Computed values

Calculations on cubic perovskite strontium manganese trioxide (at a temperature of 300 K) with r2SCAN+U yield a frequency at 50% cumulative lattice thermal conductivity for 100 nm grains of 190 cm-1 and a frequency at 90% cumulative lattice thermal conductivity for 100 nm grains of 373 cm-1.
With r²SCAN, we obtain for Al₅La₅Sn [P6̄m2] a shear modulus μ of 32.5 GPa, a Young modulus of 82.1 GPa, a Poisson coefficient of 0.26, a ρ of 5.41 g/cm3, a bulk modulus −V(∂P/∂V) of 58.0 GPa and a universal anisotropy index (5G_V/GR + KV/KR − 6) of 0.20.
With r²SCAN, we obtain for ZrTi2Zn [P4/mmm] an imaginary dielectric function ε2 (interband only) at 3 eV of 17 and an imaginary dielectric function ε2 (interband only) at 5 eV of 6.8.
Calculations on Li2BaPH [Cmcm] with r²SCAN yield a distance to the convex hull of 0.0 meV per atom, an E_coh per atom of 3.06 eV per atom and a ρ of 3.42 g/cm3.
Calculations on Ca₅N₂Sn₃Sr₂ [Cmmm] with r²SCAN yield an average interband contribution to Im(ε) in the 800–2500 nm range of 8.6.
Calculations on rhombohedral barium titanium oxide (+1.5% axial strain in the [112̄0] direction) with evGW0@r2SCAN yield a theoretical direct band gap of 4.667 eV. Experiment gives unstrained BaTiO3 (P4mm) a smallest direct gap of 3.05 eV (298 K, optical absorption).
With GGA-PBEsol, we obtain for ZnSnP2 [P-4m2] a lowest Γ-point phonon frequency excluding acoustic modes (imaginary reported as negative) of 79.45 cm-1, an isotropic average of the lattice thermal conductivity tensor at 300 K of 47.32 W/(m K), a κL (⊥ c, 300 K) of 48.93 W/(m K), a c-axis component of the lattice thermal conductivity tensor at 300 K of 44.09 W/(m K) and a directionally averaged lattice thermal conductivity at 300 K without isotope scattering of 56.51 W/(m K). As measured, ZnSnP2 (I-42d) has a thermal conductivity of 4.2 W/(m K) (polycrystal, 300 K, flash thermal diffusivity).
With GGA-PBEsol, we obtain for AlMo₅ [Cmmm] a lowest Γ-point phonon frequency excluding acoustic modes (imaginary reported as negative) of 115.4 cm-1.
Calculations on AgCu₂Ga₂Sc [P3̄m1] with r²SCAN yield a formation enthalpy of -0.28 eV per atom.
With r2SCAN+U, we obtain for Mn₂NbO₆Sc [R3] (elements: metals) a lowest antisite pair formation energy of 0.03 eV.
With r2SCAN+rVV10, we obtain for W2MoTe4S2 [P3m1] a reflection dip wavelength λ_dip of 490 nm and a reflectivity at the dip wavelength of 39 %.
Calculations on As₂MgSr₂ [Cmc2₁] with r2SCAN+rVV10 shifted to the HSE06 gap yield a theoretical offset of the absorption onset above the band gap of 0.15 eV, a direct optical absorption onset E_onset at 10 μm⁻¹ of 2.63 eV, a linear absorption coefficient (direct transitions, 589 nm) of 3.1 per μm and a limiting efficiency of a 0.5-micrometre-thick solar cell based on the direct absorption spectrum of 21.2 %.
Calculations on AsBi₃S₆ [Cmc2₁] with r2SCAN and r2SCAN+rVV10 (remark: signs depend on the cell's orientation) yield an electro-optical coefficient r33 of 21.4 pm/V, an electro-optical coefficient r13 of -7.44 pm/V, an electro-optical coefficient r42 of -3.50 pm/V, an electro-optical coefficient r51 of -2.84 pm/V and an electro-optical coefficient r23 of -0.16 pm/V.
With r²SCAN, we obtain for the (110) NOTi₂ surface [P4/mmm] (outermost layer NOTi2, subsurface NOTi2) a workfunction of 2.48 eV.
With r2SCAN with HSE06 band edges, we obtain for Mg_Cu in Cu₃GaIn₂Se₆ [C2] (2b lattice site, (x, y, z) = (0, 0.25, 0.5), growth limit where this defect forms most easily) a formation energy with the Fermi level at midgap of 0.10 eV.
Calculations on Cl₈Cs₂Sr₃ [C2/m] with r2SCAN+rVV10 yield an electron effective mass of 0.50 m_0.
Calculations on cupric pyrophosphate [Fdd2] with r²SCAN yield a volume per atom of 10.8 Å³ per atom. In experiments on Cu2P2O7 (C2/m), the volume is 10.91 Å³/atom (diffraction).
Calculations on KNaBeCl4 [P21/m] with r2SCAN+rVV10 yield a theoretical minimum direct band gap of 6.16 eV.
Calculations on the B_Si–B_Si complex in beta-trisilicon tetranitride [P6₃/m] with PBE0 (remark: the host may rearrange around B_Si–B_Si(0)) yield an E_bind (B_Si⁰ + B_Si⁰ → (B_Si-B_Si)⁰, isolated defects minus complex) of 1.17 eV.
With r²SCAN, we obtain for a self-localized hole in LuMoNa₂O₈P [Ibca] a trapping energy E_trap of 0.95 eV, a level position above the VBM of 2.46 eV and a lattice distortion energy of 1.51 eV.
Calculations on Z-phase CrNNb (strained +3% in shear between [100] and [001]) with LAK yield a density of states within about 0.2 eV of the Fermi energy of 0.368 states/eV per atom.
Calculations on Co₂TiZr [Fm3̄m] with r²SCAN yield an electronic DOS at the Fermi energy of 0.54 per eV per atom.
Calculations on Ca₂PtSb [P2₁/m] with r2SCAN+rVV10 yield a N_3d(EF) of Ca in states/(eV·Ca atom) of 0.35, a N_5d(EF) of Pt in states/(eV·Pt atom) of 0.31, a N_5s(EF) of Sb in states/(eV·Sb atom) of 0.032 and a N_5p(EF) of Sb in states/(eV·Sb atom) of 0.84.
Calculations on Ga_Ge in Ge₃Y₅ [P6₃/mcm] (site fraction 1/12) with vdW-DF-cx (remark: doubtful: it includes the strain energy of another functional's geometry) yield a substitution energy E_sub of 0.93 eV.